Computed values

Task: estimate the MS2 result for a nanosheet of 2H beta-gallium selenide (2L).
Answer: theoretical band gap 1.96 eV
Experiment gives GaSe (P63/mmc) an optical gap of 3.3 eV (nanostructure, 1 layer, cathodoluminescence).

Q: What does PBEsol+DMFT at 600 K, paramagnetic give for cobalt dioxide (CoO2) (Pnma) (double counting: following, kelvin: 600)?
A: The paramagnet's gap by DMFT is 0.0 eV, the mass enhancement by DMFT is 1.6, the electronic heat capacity coefficient γ by DMFT, per formula unit is 10.4 mJ/(mol K²), the paramagnet's largest lasting local moment along one axis by DMFT is 0.4 μB and the largest instantaneous local moment along one axis by DMFT is 1.52 μB.

Q: What does r²SCAN give for Cs2GaF5 (P4/mmm) (remark: without LO-TO splitting)?
A: The highest zone-center phonon frequency is 508 cm⁻¹.

Q: What does r²SCAN give for Ga2B4P5O20(PO4) (P-4) (temperature: 300)?
A: The share of the heat-carrying phonons' scattering that is by four-phonon collisions at 300 K by the Boltzmann equation in r2SCAN is 26 % and the free path beyond which half of the heat is carried at 300 K by the Boltzmann equation in r2SCAN is 20.2 nm.

Q: What does PBEsol give for a neutral Na-on-As antisite in Na3As (P63/mmc) (24-atom cell, Na-rich)?
A: The formation energy is 1.79 eV.

Task: estimate the r2SCAN+rVV10 result for aluminium vanadate (AlVO4) (R32).
Answer: holes' distance to the next band at their edge 0.08 eV, electrons' least distance to the next band, among the states near their edge 0.00 eV and holes' least distance to the next band, among the states near their edge 0.00 eV

Q: What does r²SCAN give for intermetallic Ba5PtTl2 (Fmmm)?
A: The volume is 41.2 Å³ per atom.

Task: estimate the PBEsol result for AgCuAl (P3m1) (on the lattice of NiCuAl).
Answer: mean distance to the nearest neighbour 2.437 Å and mean distance from the Ag site to its 12 nearest neighbours 2.607 Å